## CdH2C2SIN3 (Pbcn, 80 atoms per cell, 293 K, diffraction)
Experimental results
conventional cell volume: 1325 Å³, or 16.57 Å³ per atom

## Se (γ, A8, P3121, 3 atoms per cell, 298 K)
Experimental results
conventional cell volume: 81.77 Å³, or 27.26 Å³ per atom

## Mg2SnO4 (spinel, Fd-3m, 56 atoms per cell)
Experimental results
conventional cell volume: 636.3 Å³, or 11.36 Å³ per atom

## NiO (cubic, Fm-3m, Z = 4, slightly oxygen-rich, Ni-deficient)
Experimental results
conventional cell volume: 74.09 Å³, or 9.26 Å³ per atom

## Nb2Tl4S11 (P-1, Z = 2, diffraction)
Experimental results
conventional cell volume: 864.8 Å³, or 25.44 Å³ per atom

## ScAuAl (P-62c, 18 atoms per cell, single crystal, 295 K, single-crystal X-ray diffraction)
Experimental results
conventional cell volume: 327.7 Å³, or 18.21 Å³ per atom

## ZnIn2S4 (polytype IIIa, R3m, hexagonal axes, 21 atoms per cell)
Experimental results
conventional cell volume: 481.5 Å³, or 22.93 Å³ per atom

## NdCoAsO (tetragonal ZrCuSiAs-type (1111), P4/nmm, 8 atoms per cell, 5 K, synchrotron X-ray powder diffraction)
Experimental results
conventional cell volume: 131.4 Å³, or 16.43 Å³ per atom